C14H18BrNO4S (space group P2_1) by r2SCAN+rVV10 -> ΔE_hull 213 meV/atom, cohesive energy 4.63 eV atom⁻¹, density ρ 1.65 g/cm3
GaScO3 (space group C2/m) by r2SCAN -> formation energy per atom -2.97 eV atom⁻¹
Na2Ag2NpSe4 (space group C2/m) by r2SCAN -> net magnetization 0.00 μB per atom
C22H30N4O2 (space group P-1) by r2SCAN+rVV10 -> cell volume per atom 8.2 Å3/atom
CeNaP2O7 (space group Pnma) by HSE06 -> calculated VBM–CBM gap 4.72 eV
GaAl5NP3As2 (space group Pm) by r2SCAN -> speed of sound (shear waves, polycrystal) 3.987 km/s, Debye characteristic temperature from elastic data 492.3 K
CoRuHfP2 (space group I-4m2) by PBEsol -> cell volume per atom 13.3 Å3/atom
Ta2C/InP(110) by r2SCAN -> areal energy density of the interface 1.05 J m-2
InPt6Ba2Si (space group C2/m) by r2SCAN -> stiffness matrix element C44 35.9 GPa, stiffness matrix element C55 27.4 GPa, stiffness matrix element C66 39.8 GPa, stiffness matrix element C15 -4.0 GPa, stiffness matrix element C25 -16.2 GPa, stiffness matrix element C35 -1.6 GPa
titanite-type TaAlCaO5 by r2SCAN -> direction-averaged optical dielectric constant 3.664, directionally averaged long-wavelength refractive index 1.914
SnZrS3 (space group Pnma) by r2SCAN0 -> calculated minimum vertical gap between the valence and conduction bands 2.54 eV [measured: band gap 1.16 eV (powder, optical measurement)]
Ga2NiTi3C (space group Fd-3m) by r2SCAN -> electric field gradient V_zz at C -0.29 ×10²¹ V/m², asymmetry parameter of the electric field gradient at C 0.00